Calculated properties

NiPtP₄ [P2₁/c], element: Pt by r2SCAN, harmonic => softest optical mode frequency at the Γ point (r2SCAN, negative for an unstable mode) 126 1/cm, r2SCAN wavenumber of the highest optical mode at Γ excluding the non-analytical term 514 1/cm, lowest wavenumber of the cell-doubling phonons calculated with r2SCAN (negative if imaginary) 90 1/cm, max. imag. phonon freq. (r2SCAN, listed as negative, 0 if none) 0 1/cm, ω_max (r2SCAN) 531 1/cm, average phonon frequency ⟨ω⟩ calculated with r2SCAN 303 1/cm
spinel CdCr₂S₄ [Fd3̄m] by harmonic phonons (r2SCAN, with PBEsol+U's Born charges) => softest optical mode frequency at the Γ point (r2SCAN, negative for an unstable mode) 96 1/cm, r2SCAN wavenumber of the highest optical mode at Γ excluding the non-analytical term 387 1/cm, lowest wavenumber of the cell-doubling phonons calculated with r2SCAN (negative if imaginary) 59 1/cm, max. imag. phonon freq. (r2SCAN, listed as negative, 0 if none) 0 1/cm, ω_max (r2SCAN) 389 1/cm, average phonon frequency ⟨ω⟩ calculated with r2SCAN 238 1/cm; vs experiment: highest zone-centre phonon 396 cm⁻¹ (cubic spinel, single crystal, Raman scattering)
Mg₂HgTe₃ [Cc] by r2SCAN, harmonic => softest optical mode frequency at the Γ point (r2SCAN, negative for an unstable mode) 25 1/cm, r2SCAN wavenumber of the highest optical mode at Γ excluding the non-analytical term 263 1/cm, lowest wavenumber of the cell-doubling phonons calculated with r2SCAN (negative if imaginary) 22 1/cm, max. imag. phonon freq. (r2SCAN, listed as negative, 0 if none) 0 1/cm, ω_max (r2SCAN) 275 1/cm, average phonon frequency ⟨ω⟩ calculated with r2SCAN 133 1/cm
LiTlBa₂Te₃ [Cmce] by r2SCAN+rVV10, harmonic => softest optical mode frequency at the Γ point (r2SCAN, negative for an unstable mode) 21 1/cm, r2SCAN wavenumber of the highest optical mode at Γ excluding the non-analytical term 380 1/cm, lowest wavenumber of the cell-doubling phonons calculated with r2SCAN (negative if imaginary) 14 1/cm, max. imag. phonon freq. (r2SCAN, listed as negative, 0 if none) 0 1/cm, ω_max (r2SCAN) 383 1/cm, average phonon frequency ⟨ω⟩ calculated with r2SCAN 102 1/cm